formula  space group  case  functional  remark  result  experimental value
Cu2SiSe3  Cc  substitutional F on the Se site, 4a position (0.38, 0.42, 0.12), optimal growth conditions for forming this defect  r2SCAN with HSE06 band edges  -  formation energy ΔE_f with the Fermi level at the center of the bandgap 1.74 eV  -
hcp Sc  -  -  B3LYP  -  Debye temperature 400 K  Debye temperature = 355 K (from elastic constants, from measured room-temperature elastic constants)
RbFeO6I  P312  -  revPBE0  -  magnetic moment per atom 0.2 Bohr magnetons per atom  -
Sr2Ru7B8  P42/m  -  DFT-r2SCAN  -  DOS(E_F) 0.28 per eV per atom  -
VPt2S6  R-3  spins alternating (10-11) planes  DFT (LDA)  -  largest on-site spin moment 1.056 μB  -
Sc6TeO12  R-3  substitutional C on the O site, Wyckoff position 18f (0.03, 0.19, 0.88)  r2SCAN with HSE06 band edges  -  unpaired-electron count n_unp at a net charge of -2 0.00  -
Ga3AlN3Sb  Cm  under biaxial strain of -1.2% in the (001) plane  DFT-HSE06  doubtful  calculated energy gap 0.3 eV  -
CuSe2Br  P21/c  at T = 300 K  r2SCAN+rVV10  -  phononic part of the thermal conductivity for heat flow along the crystallographic a axis 1.5 W/(m K); κ_L,b 1.2 W/(m K); κ_L along c 0.68 W/(m K)  -
monoclinic CuAl(001) on Cu3Au-type PaIr3(100)  -  -  r2SCAN+rVV10  -  work of separation per unit area 5.59 J/m2; shortest nearest-neighbour distance across the interface 2.45 Å; Φ(film) − Φ(substrate) -1.11 eV  -
C  Fd-3m  Bi on C's site  DFT-HSE06  -  zero-phonon transition energy for hole capture by the q = 0 defect 4.58 eV; structural relaxation energy after a defect of charge 0 captures a hole 0.32 eV; ⟨ħω⟩ (h⁺ capture, initial q = 0) 133 meV; HR factor S, lower limit (h⁺ capture, charge state 0) 2.4; classical barrier for nonradiative hole capture in charge state 0 14.35 eV; vertical emission energy for radiative hole capture by the 0 state 4.27 eV  -
Pr4Ga2O9  P21/c  Mg on Pr's site, site 4e at 0.17 0.62 0.57  r2SCAN with HSE06 band edges  4f levels left out  trap level E_t − E_v (2+/1+) 1.03 eV; trap depth E_c − E_t (2+/1+) 4.12 eV; trap level E_t − E_v (1+/1−) 1.37 eV; trap depth E_c − E_t (1+/1−) 3.78 eV  -
InSiSe3  P-31m  electron trapped by its own lattice distortion  r2SCAN+rVV10  no self-trapped carrier was found  polaron stabilization energy 0.00 eV  -
NaWO3  Pm-3m  -  r2SCAN+U  -  W 5d contribution to N(E_F) in states per eV per W atom 0.64; O 2p contribution to N(E_F) in states per eV per O atom 0.065  -
Al2Rh4O9  P321  -  DFT-HSE06  -  formation enthalpy -1.6 eV per atom  -
Na2CuF4(010) surface  P21/c  terminated by F over Na, from the bulk band edges  DFT-HSE06  -  surface ionization potential 7.3 eV  -
Pd4Cu7Ag  P-1  -  DFT-r2SCAN  -  nearest-neighbour Pd–Cu distance 2.54 Å; first-neighbor distance r(Cu–Cu) 2.58 Å; nearest-neighbour Cu–Ag distance 2.62 Å  -
HfTi3Mn4  P4/mmm  -  DFT-r2SCAN  -  average volume of hafnium atoms by Bader partitioning 16.3 Å^3; average volume of titanium atoms by Bader partitioning 11.7 Å^3; average volume of manganese atoms by Bader partitioning 18.3 Å^3  -
Lu6WO12  R-3  at T = 300 K  DFT-r2SCAN  -  median phonon mean free path for heat conduction 52 nm; median speed of heat-carrying phonons 2.5 km s⁻¹; median phonon lifetime (heat-carrying modes) 15 ps  -
hexagonal magnesium(0001) on orthorhombic AuSn4(010)  -  -  r2SCAN+rVV10  -  work of separation per unit area 1.11 J/m2; shortest nearest-neighbour distance across the interface 2.60 Å; Φ(film) − Φ(substrate) -0.465 eV  -
Au3Ag2  C2/m  under biaxial strain of -2.4% in the (001) plane  DFT-r2SCAN  -  lowest optical phonon frequency at Γ (imaginary shown as negative) 49.62 cm^-1  -
Y3ZnAl3Ge2  P-62m  -  DFT-r2SCAN  -  unscreened Drude plasma energy 2.84 eV; unscreened plasma energy (minimum over polarisation directions) 2.70 eV; lowest bulk plasmon energy 14.90 eV; opaque-surface solar absorptance α_sol 44 %; daylight transmission at 10 nm thickness 16 %; width of the hyperbolic frequency range 0.00 eV  -
Ba2Au4Zn3Ga  P-4m2  -  DFT-r2SCAN  metallic, and in good metals electrons carry most of the heat  Pugh's ductility index (B/G) 4.55; longitudinal speed of sound 2.97 km s⁻¹; v_t 1.22 km s⁻¹; mean acoustic wave velocity 1.38 km s⁻¹; Debye temperature 146 K; theoretical minimum κ_L 0.38 W/(m K)  -
MgCd4S5  I-4  S interstitial  r2SCAN+rVV10 with HSE06 band edges  -  PL FWHM (300 K, electron capture, initial charge +1) 0.39 eV  -
Ta3Co4Al  P4/mmm  -  MACE-MPA-0 (machine-learned potential)  -  lowest optical phonon frequency at Γ (imaginary shown as negative) 85.16 cm^-1  -
InV3O9  C2/c  -  DFT-r2SCAN  -  44 component of the elastic stiffness tensor in Voigt notation 13.2 GPa; 55 component of the elastic stiffness tensor in Voigt notation 30.3 GPa; 66 component of the elastic stiffness tensor in Voigt notation 29.6 GPa; 15 component of the elastic stiffness tensor in Voigt notation -3.6 GPa; 25 component of the elastic stiffness tensor in Voigt notation 7.8 GPa; 35 component of the elastic stiffness tensor in Voigt notation 6.9 GPa  -
Pb3SnSeS3  Cm  -  DFT-PBEsol  -  B_0 56 GPa  -
zinc-blende SiGe  F-43m  As on Si's site next to Sb on Si's site, an ordered alloy  DFT-r2SCAN  -  association energy (positive means attraction) for As_Si^{•} + Sb_Si^{•} -> (As_Si–Sb_Si)^{••} -0.28 eV  -
BaAgRhCl6  P312  -  r2SCAN+rVV10  -  E_above_hull 92 meV per atom; cohesive energy E_c 3.61 eV per atom; crystallographic density D_x 3.80 g/cm^3  -
ScNiPdAu  I-4m2  -  DFT-r2SCAN  -  mean ε2 over 800–2500 nm (interband only, no Drude term) 24  -
delafossite YCuO2  R-3m  Si substituting for O, 6.25% Si  GW (G₀W₀@r2SCAN)  -  calculated maximum bandgap in the neighbourhood of the Fermi energy 1.039 eV; calculated HOMO-LUMO gap 1.039 eV  undoped YCuO2 (phase not stated): optical gap = 3.5 eV
Sn7GeO16  Immm  substitutional Ga on the Sn site  r2SCAN, against HSE06's band edges  -  deepest defect energy level (above the VBM or below the CBM, whichever is closer) 0.96 eV; dopant acceptor ionization energy E_A − E_V 0.96 eV  -
Ir19Al16Si26  C2  -  DFT-r2SCAN  -  crystallographic density D_x 8.70 g/cm^3; cohesive energy E_c 5.79 eV per atom; DOS at the Fermi level 0.25 per eV per atom  -